Calculated properties

crystal & symmetry & system & theory & remark & result & experimental value \\
\hline
PrLi$_3$Sb$_2$ & P$\bar{3}$m1 & - & r2SCAN+SOC & The undoped crystal's own electrons and holes change the coefficient by 10 μV/K or more up to 10¹⁹ per cm³ at 300 K, up to 10²⁰ at 600 K and up to 10²⁰ at 900 K, and the second set's often at heavier doping and lower temperature too. Those values, of which some even have their sign reversed, hang on the overlap, and on giving electrons and holes the same relaxation time. r2SCAN can close a real gap. In the DFT code and without spin-orbit coupling, HSE06 gives these bands a gap of 0.07 eV & undoped electrical conductivity over relaxation time at 300 K 6.7 ×10¹⁸ per Ω m s; undoped electrical conductivity over relaxation time at 600 K 9.6 ×10¹⁸ per Ω m s; undoped electrical conductivity over relaxation time at 900 K 14 ×10¹⁸ per Ω m s & - \\
IrBr$_3$Cl & Cc & - & r2SCAN+rVV10 & - & Ir 5d projected DOS at the Fermi level (states/eV per Ir atom) 0.80; Br 4p projected DOS at the Fermi level (states/eV per Br atom) 0.24; Cl 3p projected DOS at the Fermi level (states/eV per Cl atom) 0.31 & - \\
InAsO4 & Pnma & - & r²SCAN & - & r2SCAN E$_g$ w/o SOC 2.86 eV & - \\
V$_6$GeSi & Pm$\bar{3}$ & - & r²SCAN & - & λ$_{dip}$ (reflectance) 400 nm; minimum reflectance of the dip 57 % & - \\
Mo$_5$Ta$_2$ & R$\bar{3}$m & -1% biaxial strain in the (10-10) plane & GGA-PBEsol & - & cell volume per atom 15.8 Å3/atom & - \\
Sn$_2$Ag$_6$Ca & P4/mmm & - & r²SCAN & - & cell volume per atom 21.5 Å3/atom & - \\
NbFeRbTe$_3$ & P2$_1$/m & - & r2SCAN+rVV10 & - & EFG tensor eigenvalue V$_{zz}$ for Rb -3.81 ×10²¹ V/m²; electric field gradient asymmetry η at the rubidium nucleus 0.01; absolute value of eQV_zz/h at the rubidium nucleus 12.3 MHz; highest pure quadrupole resonance frequency of rubidium 6.15 MHz; EFG tensor eigenvalue V$_{zz}$ for Fe -1.51 ×10²¹ V/m²; electric field gradient asymmetry η at the iron nucleus 0.47 & - \\
Bi6WO12 & R-3 & (11-20) surface, ending in Bi over O and BiO & r²SCAN & - & direction-averaged surface stress (tensile positive) 0.2 N/m & - \\
SrBi4S7 & Cm & - & r2SCAN+rVV10 & - & EFG tensor eigenvalue V$_{zz}$ for Sr -4.28 ×10²¹ V/m²; electric field gradient asymmetry η at the strontium nucleus 0.38; absolute value of eQV_zz/h at the strontium nucleus 31.6 MHz; highest pure quadrupole resonance frequency of strontium 5.20 MHz & - \\
Zn$_4$SeS$_3$ & P$\bar{4}$3m & - & r²SCAN & signs depend on the cell's orientation & ionic contribution to the clamped EO tensor element r$_{41}$ 0.41 pm/V & - \\
Sc$_4$SiTe & C2/c & - & r²SCAN & - & density of states at the Fermi level 0.54 per eV per atom & - \\
ScY$_2$CS$_2$ & P6$_3$/mmc & - & r²SCAN & - & G-modulus 72 GPa; elastic modulus 176 GPa & - \\
SnPt$_2$Gd & P6$_3$/mmc & - & r²SCAN & - & Gd spin moment magnitude (with SOC) 7.04 μB; total m$_s$ (with SOC) 7.23 μB per formula unit & - \\
Zn2SnF6 & P-31m & electrons & HSE06+SOC & - & Seebeck coefficient at 900 K and a carrier concentration of 1e+18 cm⁻³ -566 μV K⁻¹; Seebeck coefficient at 900 K and a carrier concentration of 1e+19 cm⁻³ -370 μV K⁻¹; Seebeck coefficient at 900 K and a carrier concentration of 1e+20 cm⁻³ -186 μV K⁻¹; Seebeck coefficient at 900 K and a carrier concentration of 1e+21 cm⁻³ -88 μV K⁻¹ & - \\
MnVSi$_4$ & C2/m & - & r²SCAN & - & mean Bader basin volume V$_{Bader}$ of V 9.4 Å^3; mean Bader basin volume V$_{Bader}$ of Mn 10.8 Å^3; mean Bader basin volume V$_{Bader}$ of Si 12.9 Å^3 & - \\
PtSr$_4$O$_6$ & R$\bar{3}$c & - & r2SCAN shifted to the HSE06 gap & - & zero-frequency electronic refractive index 2.03; electronic contribution to the dielectric constant 4.12; RI at 589 nm 2.08; optical birefringence (λ → ∞) 0.033; refractive-index anisotropy at 589 nm 0.036; V-number 27 & - \\
SnZn$_2$S$_4$ & I$\bar{4}$2m & - & r²SCAN & - & DOS effective mass m$_d$* of the conduction band 0.29 m0; effective density of states in the conduction band at 300 K 3.9e+18 cm^-3; gap to the next-higher conduction band 1.32 eV; m$_h$ 0.98 m0; hole DOS mass m$_{dh}$ 1.7 m0; effective density of states in the valence band at 300 K 5.4e+19 cm^-3 & - \\
MoBiO$_4$ & P$\bar{1}$ & temperature: 300 & Boltzmann equation in the hybrid HSE06 & without scattering by spins & directionally averaged HSE06 κ$_L$ at 300 K 2.04 W/m·K; lattice thermal conductivity along the least conductive direction at 300 K (BTE, HSE06) 1.52 W/m·K; max-to-min anisotropy ratio of the phonon thermal conductivity at 300 K from HSE06 BTE calculations 1.56 & - \\
Mn$_2$LaKO$_6$ & Fm$\bar{3}$m & - & r2SCAN+U, with HSE06's ε∞ & - & frequency of the highest optical mode at the Γ point (LO–TO splitting included) 794 cm^-1; largest principal refractive index 2.74 & - \\
GaAl3P3Sb & Cm & -2% uniaxial strain along [010] & PET-OMat-S (machine-learned potential) & - & min. optical phonon freq. at Γ (imag. as negative) 58.85 cm^-1 & - \\
P-31m Ta2N(11-2-1) on P42/mnm SnO2(101) & - & - & r2SCAN+rVV10 & - & shortest distance across the interface 1.94 Å; potential step due to the interface dipole -1.21 eV & - \\
PuPaBr$_6$ & C2/m & - & r2SCAN+rVV10 & - & current spin polarisation P 100 % & - \\
Mg2Ag5 & C2/c & - & r²SCAN & metallic, and in good metals electrons carry most of the heat & B/G ratio 3.18; longitudinal sound velocity 3.88 km/s; shear wave velocity 1.83 km/s; v$_m$ 2.06 km/s; θ$_D$ 235 K; lower limit of lattice thermal conductivity 0.62 W/m·K & - \\
Mn$_2$LaO$_6$ & P$\bar{3}$1m & - & BEEF-vdW & - & magnetization M 0.56 μ_B/atom & - \\
Ti$_2$SrN$_3$ & Immm & - & HSE & - & cell volume per atom 12.4 Å3/atom & - \\
rock-salt YN & Fm-3m & -0.8% biaxial strain in the (110) plane & SOGGA & - & theoretical band-gap energy 0.00 eV & unstrained YN (Fm-3m): band gap 1.5 eV \\
perovskite CrTlO$_3$(121) & - & - & r²SCAN & - & surface energy σ 1.24 J m-2 & - \\
Ag$_3$NaK$_2$C$_6$ & C2/m & - & G0W0+BSE & - & binding energy of the first direct exciton 0.743 eV; refractive index at λ = 589 nm from the Bethe–Salpeter equation 1.945 & - \\
KNiInF6 & P-31c & - & HSE & - & theoretical lowest direct bandgap 5.77 eV & - \\
In$_5$Mg$_7$ & C2/m & - & r²SCAN & - & elongation of the crystal's equilibrium form 1.12; Wulff shape flatness 1.07; area fraction of the dominant facet family in the Wulff shape 33 %; mean specific surface energy of the Wulff polyhedron 0.511 J m-2; 5 nm particle formation energy 0.011 eV atom⁻¹; equilibrium morphology sphericity 0.91 & - \\
epsilon-SnAg$_3$ & - & +0.75% uniaxial strain along [010] & r2SCAN+SOC & - & cell volume per atom 18.8 Å3/atom & unstrained SnAg3 (Pmmn): volume 18.49 Å³/atom (diffraction) \\
Ir$_6$Ta$_2$C & Fm$\bar{3}$m & - & r²SCAN & - & B$_0$ 331 GPa & - \\